Compound & Space group & System & measured & Functional & Remark & Result \\
\hline
Hf2S3Se & Pm & biaxially strained by -0.75% in the (100) plane & - & HSE06+D3 & - & average volume per atom 23 Å³ per atom \\
β-Si3N4 & P63/m & P on Si's site & - & HSE & - & metastable ε(+/0) − Ev 4.73 eV; metastable donor ionization energy (+/0) 1.05 eV; metastable acceptor ionization energy (0/-) 3.31 eV; metastable Ec − ε(0/-) 2.47 eV; metastable ε(-/2-) − Ev 5.28 eV; metastable Ec − ε(-/2-) 0.49 eV \\
Ti4ON3 & Pm-3m & T/K = 300 & - & r²SCAN & - & third-order anharmonic force in classically sampled thermal configurations as a percent of the harmonic force 14; percentage contribution of four-phonon processes to the scattering of heat-carrying phonons 30; off-diagonal contribution to lattice thermal conductivity in percent 1 \\
ScInS3 & I41/amd & - & - & r²SCAN & - & average volume per atom 23 Å³ per atom \\
Cs2RbNbBr8 & P2/m & - & - & r2SCAN+rVV10 & - & ΔE_hull 117 meV/atom; cohesive energy Ec 3.19 eV/atom; calculated density 3.71 g/cm3 \\
CrP2 & C2/m & electrons & - & r2SCAN with spin–orbit coupling & The undoped crystal's own electrons and holes change the coefficient by 10 μV/K or more up to 10²¹ per cm³ at 300 K, up to 10²¹ at 600 K and up to 10²¹ at 900 K, and the second set's often at heavier doping and lower temperature too. Those values, of which some even have their sign reversed, hang on the overlap, and on giving electrons and holes the same relaxation time. r2SCAN can close a real gap. HSE06 gives these bands no gap & 900 K Seebeck coefficient when doped to 1e+18 carriers per cubic centimeter 16 μV/K; 900 K Seebeck coefficient when doped to 1e+19 carriers per cubic centimeter 16 μV/K; 900 K Seebeck coefficient when doped to 1e+20 carriers per cubic centimeter 16 μV/K; 900 K Seebeck coefficient when doped to 1e+21 carriers per cubic centimeter 11 μV/K \\
Ta2InC & R-3m & - & - & r²SCAN & - & calculated density 12.44 g/cm3; energy relative to competing phases 35 meV/atom; cohesive energy Ec 6.97 eV/atom; electronic density of states at the Fermi level N(EF) 0.41 per eV per atom \\
Ti4FeCo3 & I4/mmm & I4/mmm-ordered, unlike-pair fraction 50% & - & PET-OMat-S (machine-learned potential) & - & polycrystalline shear wave velocity 3.089 km s⁻¹; θD^el 436.4 K \\
Sr3ZnIn3 & C2/m & - & - & r²SCAN & - & electronic DOS at the Fermi energy 0.73 per eV per atom \\
LiPbPuO5 & C2/c & - & - & r²SCAN & - & absolute local spin moment on Pu including SOC 0.98 μB \\
anti-bixbyite Mg3P2 & - & native phosphorus interstitial (P_i) & - & r2SCAN with HSE06 band edges & further charges may be stable & emission FWHM at 300 K for electron capture in charge state +3 0.42 eV \\
RbNaF2 & P4/nmm & - & - & HSE & - & calculated min. direct gap 7.77 eV; calculated SOC-corrected band gap 7.74 eV \\
C15H14F3N3O3 & P-1 & - & - & r2SCAN+rVV10 & - & hole effective mass along a direction 6° from [1−10] 16 m₀; hole effective mass mh* at 7° from the (001) normal 47 m₀ \\
Mn2AlGa & P4/mmm & - & - & GGA-PBEsol & - & average volume per atom 13 Å³ per atom \\
CrSi2 & Fddd & biaxially strained by +1% in the (001) plane & CrSi2 (P6222): highest zone-centre phonon = 456 cm⁻¹ (the highest Raman-active mode, at 295 K, by Raman spectroscopy, on a single crystal) & r²SCAN & without LO-TO splitting & highest-frequency Γ mode without LO–TO splitting 510 cm⁻¹ \\
RbIBr2 & P63/mmc & - & - & r²SCAN & - & E_form -1.2 eV/atom \\
WMo6 & C2/m & +0.8% biaxial strain in the (001) plane & - & r²SCAN & - & longest W–X distance (X = first-shell neighbor) 2.754 Å; strain component in the direction normal to (001) -0.751 % \\
K2LaNb5O15 & P4/mbm & -2.4% biaxial strain in the (001) plane & - & GGA-PBEsol & - & CBM effective mass 0.69 m₀ \\
Ni2B & I4/mcm & at 8 GPa & - & GGA-PBEsol & without LO-TO splitting & highest-frequency Γ mode without LO–TO splitting 526 cm⁻¹ \\
Zr2PtSi2 & Immm & - & - & r²SCAN & - & E_form -1.1 eV/atom \\
Ba4CaNb3O12 & Im-3m & zirconium-for-niobium substitution (ZrNb), 1 of 6 replaced & - & r²SCAN & - & substitutional energy -2.4 eV \\
Sc2Se2Te & R-3m & - & - & rVV10 & - & E_form -1.5 eV/atom \\
Tl2Np3SnS8 & R3m & - & - & r2SCAN+rVV10 shifted to the HSE06 gap & - & calculated absorption onset energy minus bandgap 0.15 eV; direct absorption onset at α = 10 μm⁻¹ 2.41 eV; direct optical absorption coefficient α at λ = 589 nm 5.1 per μm; theoretical maximum power conversion efficiency of a 0.5 μm thick solar cell from direct absorption 24.4 % \\
K2CO3 & P21/c & - & volume = 15.71 Å³/atom (diffraction) & r²SCAN & - & average volume per atom 16 Å³ per atom \\
C2H8Co2O8P2 & P21/c & - & - & r2SCAN+rVV10 & - & C44 15.5 GPa; C55 22.5 GPa; C66 3.9 GPa; C15 12.1 GPa; C25 5.9 GPa; C35 28.4 GPa \\
Mg3PtAg & Cmcm & - & - & r²SCAN & metallic, and in good metals electrons carry most of the heat & B/G 2.47; speed of longitudinal sound waves 3.88 km s⁻¹; speed of sound (transverse waves) 1.99 km s⁻¹; Debye velocity 2.23 km s⁻¹; Debye characteristic temperature 255 K; κph,min 0.65 W/(m·K) \\
inverse Heusler Mn2NiGa & F-43m & - & - & r2SCAN with spin–orbit coupling & - & mL(Ni) with spins along the a direction 0.006 μB \\
Nb3W2Mo4 & P-3m1 & (11-21) facet & - & r²SCAN & - & surface energy per unit area 3.3 J m-2 \\
CsLaCdTe3 & Cmcm & - & - & r2SCAN+rVV10 & - & centroid of the occupied Cd 4d PDOS (E_VBM = 0) -8.28 eV; number of 5s electrons per tellurium atom in filled states 1.8; centroid of the occupied Te 5s PDOS (E_VBM = 0) -10.07 eV; number of 5p electrons per tellurium atom in filled states 4.8; centroid of the occupied Te 5p PDOS (E_VBM = 0) -1.41 eV \\
LiNaSO4 & I-4 & - & - & B1WC & - & calculated lowest direct band-gap energy E_dir 7.554 eV \\
Rb4ZnSb2 & R-3m & - & - & r²SCAN & - & bandgap (r2SCAN, SOC not included) 1.24 eV \\
MnFeNiSn & F-43m & - & - & r²SCAN & - & number of 3d electrons per manganese atom in filled states 5.7; centre of gravity of the occupied Mn 3d states with respect to the Fermi energy -2.60 eV; number of 3d electrons per iron atom in filled states 7.0; centre of gravity of the occupied Fe 3d states with respect to the Fermi energy -1.76 eV; number of 3d electrons per nickel atom in filled states 8.9; centre of gravity of the occupied Ni 3d states with respect to the Fermi energy -2.12 eV \\